## Si$_{0.53}$Mg$_{0.47}$O$_{1.53}$ glass
r2SCAN with HSE06's shift results
remark: a learned potential made the glass
computed band gap energy by the Tauc method: 5.798 eV
refractive index n at λ = 633 nm: 1.569

## Cu2ZnTiSe4 (I-4), temperature: 300
Boltzmann equation in PET-MAD, on a structure that the potential relaxed and DFT didn't results
proportion of lattice thermal conductivity due to interband phonon tunnelling at 300 K (Boltzmann transport, machine-learned interatomic potential): 3.08 %
four-phonon scattering fraction for heat-carrying phonons at 300 K (BTE, MLIP): 20.6 %
Λ at κ$_{cum}$/κ$_L$ = 0.5 (MLP-based phonon BTE, 300 K): 143.0 nm
lattice thermal conductivity along the a axis at 300 K from the Boltzmann transport equation with a machine learning interatomic potential: 3.54 W/m·K
lattice thermal conductivity along the b axis at 300 K from the Boltzmann transport equation with a machine-learning potential: 3.54 W/m·K
κ$_L$ along c at 300 K (MLIP-BTE): 3.60 W/m·K

## tetragonal Eu$_4$As$_2$O (I4/mmm)
r2SCAN+rVV10 results
avg. Bader charge (Eu): 1.32 e
avg. Bader charge (As): -1.91 e
avg. Bader charge (O): -1.44 e

## orthorhombic La$_4$IrTe$_3$ (Cmmm)
r2SCAN+rVV10 results
DOS at the Fermi level: 0.78 per eV per atom

## luzonite-type In$_{0.25}$Ga$_{0.75}$P (P$\bar{4}$3m), temperature: 300 K
r²SCAN results
median mean free path of heat carriers: 650 nm
median group velocity v$_g$ of the heat carriers: 2.9 km s⁻¹
median phonon lifetime (heat-carrying modes): 230 ps

## tetragonal Sr$_3$MnTiO$_7$ (I4mm)
r2SCAN+U results
B/G ratio: 1.61
longitudinal acoustic velocity: 7.26 km s⁻¹
transverse elastic wave velocity v$_t$: 4.23 km s⁻¹
Debye velocity: 4.70 km s⁻¹
Debye temperature T$_D$: 602 K
minimal lattice thermal conductivity (k$_{min}$): 1.6 W/m·K

## SnNbSe2 (P63/mmc)
r²SCAN results
computed energy band gap: 0.00 eV

## monoclinic LaZn$_3$Ge$_2$ (C2/m)
r²SCAN results
Ge 4s orbital occupancy per atom: 1.5
occupied Ge 4s band center relative to the Fermi level: -9.11 eV
Ge 4p orbital occupancy per atom: 3.5
occupied Ge 4p band center relative to the Fermi level: -3.48 eV

## Ti3NbAl2C2 (P3m1)
r²SCAN results
elastic stiffness constant C$_{11}$: 334 GPa
elastic stiffness constant C$_{12}$: 76.4 GPa
elastic stiffness constant C$_{13}$: 75.4 GPa
elastic stiffness constant C$_{33}$: 297 GPa
elastic stiffness constant C$_{44}$: 126 GPa
elastic stiffness constant C$_{14}$: -4.4 GPa

## trigonal Mg$_6$Ag$_{10}$Zn (P$\bar{3}$1m)
r²SCAN results
NN Mg–Ag separation: 2.74 Å
nearest-neighbour spacing d(Ag–Ag): 2.81 Å
NN Mg–Zn separation: 2.97 Å

## rhombohedral PbMgF$_6$ (R$\bar{3}$), hole carriers
r2SCAN + spin-orbit coupling results
remark: The holes are so heavy that they may hop rather than move in bands, which the calculation assumes
S (300 K, doping 1e+18 cm⁻³): 846 μV/K
S (300 K, doping 1e+19 cm⁻³): 647 μV/K
S (300 K, doping 1e+20 cm⁻³): 449 μV/K
S (300 K, doping 1e+21 cm⁻³): 251 μV/K

## arsenopyrite-type IrN$_2$, -0.5% [010] uniaxial strain
GLLB-SC results
orientationally averaged effective hole mass (harmonic average): 0.393 m_0

## orthorhombic SnB$_2$S$_4$ (Cccm)
r²SCAN results
ρ: 3.40 g/cm3

## Mg6Ga3Si2Ge (C2)
PET-OMAD-S (machine-learned potential) results
lowest zone-center optical phonon frequency (negative if imaginary): 68.94 1/cm

## tetragonal CaMg$_6$ZnO$_8$ (P4/mmm)
r²SCAN results
calcium electric field gradient (V$_{zz}$): 3.62 ×10²¹ V/m²
Ca quadrupolar asymmetry parameter η$_Q$: 0.00
absolute value of eQV_zz/h at the calcium nucleus: 3.57 MHz
maximum calcium nuclear quadrupole resonance (NQR) frequency: 0.764 MHz
zinc electric field gradient (V$_{zz}$): -5.68 ×10²¹ V/m²
Zn quadrupolar asymmetry parameter η$_Q$: 0.00

## monoclinic CsLaSiO$_4$ (P2$_1$/m)
r²SCAN results
average Bader volume of Cs: 36.7 Å^3
average Bader volume of La: 19.1 Å^3
average Bader volume of Si: 2.8 Å^3
average Bader volume of O: 17.4 Å^3

## trigonal Pt$_2$Al$_3$(11$\bar{2}$0) (P$\bar{3}$m1), 4.2 Å thick
GGA-PBEsol results
remark: doubtful
density of states N(E) averaged over approximately E$_F$ ± 0.2 eV: 0.458 states/eV per atom

## AgTaF6 (P42/mcm)
r²SCAN results
B/G ratio: 9.95
longitudinal acoustic velocity: 2.84 km s⁻¹
transverse elastic wave velocity v$_t$: 0.85 km s⁻¹
Debye velocity: 0.96 km s⁻¹
Debye temperature T$_D$: 117 K
minimal lattice thermal conductivity (k$_{min}$): 0.42 W/m·K

## orthorhombic Y$_2$GeTaN$_5$ (Cmc2$_1$), hole carriers
HSE06 + spin-orbit coupling results
S (900 K, doping 1e+18 cm⁻³): 637 μV/K
S (900 K, doping 1e+19 cm⁻³): 453 μV/K
S (900 K, doping 1e+20 cm⁻³): 264 μV/K
S (900 K, doping 1e+21 cm⁻³): 112 μV/K

## rhombohedral Ca$_2$PbNpO$_6$ (R3)
r²SCAN results
E_above_hull: 64 meV atom⁻¹
atomization energy per atom: 5.67 eV/atom
ρ: 6.61 g/cm3
ΔH$_f$ (incl. SOC): -2.824 eV/atom

## tetragonal Sr$_2$Cu$_3$AuAl$_4$ (P$\bar{4}$m2)
r²SCAN results
ε$_1$ at 633 nm: -13
Im(ε) at 633 nm: 13

## chalcopyrite ZnSiAs$_2$
r²SCAN results
largest linear electro-optic coefficient: 2.94 pm/V
max. electro-optic FOM (n³r): 108 pm/V
largest electro-optic n³r normalised to the permittivity along the field: 8.50 pm/V

## CrZn12 (I4/mmm)
r²SCAN results
spontaneous magnetization: 0.20 T
spin polarization of the density of states at the Fermi level: 8 %

## wurtzite BeO (P63mc), Li on Be's site, in the growth that favours it most
r2SCAN with HSE06 band edges results
remark: further charges may be stable
defect formation energy at the valence band maximum (q = 0): 1.70 eV
defect formation energy at the valence band maximum (q = -1): 3.56 eV

## tetragonal CsIrO$_4$ (I4$_1$/a)
HSE results
max. abs. magnetic moment per Ir atom (within atomic spheres): 0.59 μ_B
max. abs. magnetic moment per O atom (within atomic spheres): 0.24 μ_B

## triclinic Rb$_2$CoNp$_3$O$_{12}$ (P1)
r2SCAN+U results
Rb 4p orbital occupancy per atom: 6.0
normalized first moment of the occupied Rb 4p projected density of states about the VBM: -9.53 eV
Co 3d orbital occupancy per atom: 6.7
normalized first moment of the occupied Co 3d projected density of states about the VBM: -4.66 eV
Np 6d orbital occupancy per atom: 1.7
normalized first moment of the occupied Np 6d projected density of states about the VBM: -3.40 eV

## orthorhombic LuRu$_2$RhB$_2$ (Cmmm)
PET-OMat-S (machine-learned potential) results
lowest zone-center optical phonon frequency (negative if imaginary): 47.55 1/cm

## KTbS2 (R-3m)
r2SCAN+rVV10 shifted to the HSE06 gap results
remark: 4f levels left out
lowest photon energy with direct absorption coefficient α$_{dir}$ ≥ 1 μm⁻¹: 3.92 eV
computed offset of the absorption onset above the band gap: 0.72 eV
lowest photon energy with direct absorption coefficient α$_{dir}$ ≥ 10 μm⁻¹: 4.00 eV
direct absorption coefficient at 589 nm: 0.00 per μm
ideal solar cell efficiency for a 0.5 μm thick absorber with direct absorption only: 0.1 %

## tetragonal MgIn$_2$Te$_4$ (I$\bar{4}$2m)
r2SCAN+rVV10 results
m*$_{DOS}$ (electrons): 0.16 m_0
effective density of states in the conduction band at 300 K: 1.6e+18 per cm³
energy separation between the two lowest conduction bands: 1.21 eV
hole effective mass m$_h$*: 0.56 m_0
m*$_{DOS}$,h: 1.5 m_0
effective DOS N$_v$ (T = 300 K): 4.6e+19 per cm³

## trigonal CaCd$_2$As$_2$(0001)/tetragonal CuAlS$_2$(110) interface
r2SCAN+rVV10 with HSE06 band edges results
VBO (film − the substrate): 1.21 eV
CBO (film − the substrate): -1.02 eV

## Li3NdSb2 (P-3m1)
r2SCAN + spin-orbit coupling results
remark: The undoped crystal's own electrons and holes change the coefficient by 10 μV/K or more up to 10¹⁹ per cm³ at 300 K, up to 10²⁰ at 600 K and up to 10²⁰ at 900 K, and the second set's often at heavier doping and lower temperature too. Those values, of which some even have their sign reversed, hang on the overlap, and on giving electrons and holes the same relaxation time. r2SCAN can close a real gap. In the DFT code and without spin-orbit coupling, HSE06 gives these bands a gap of 0.07 eV
intrinsic Seebeck coefficient at 300 K with DOS scattering: 35 μV/K
intrinsic Seebeck coefficient at 600 K with DOS scattering: 36 μV/K
intrinsic Seebeck coefficient at 900 K with DOS scattering: 37 μV/K

## double perovskite Ca$_3$WO$_6$
HSE results
total (electronic + ionic) dielectric constant: 26.4
experiment: static permittivity = 15.3 (polycrystal, microwave dielectric measurement)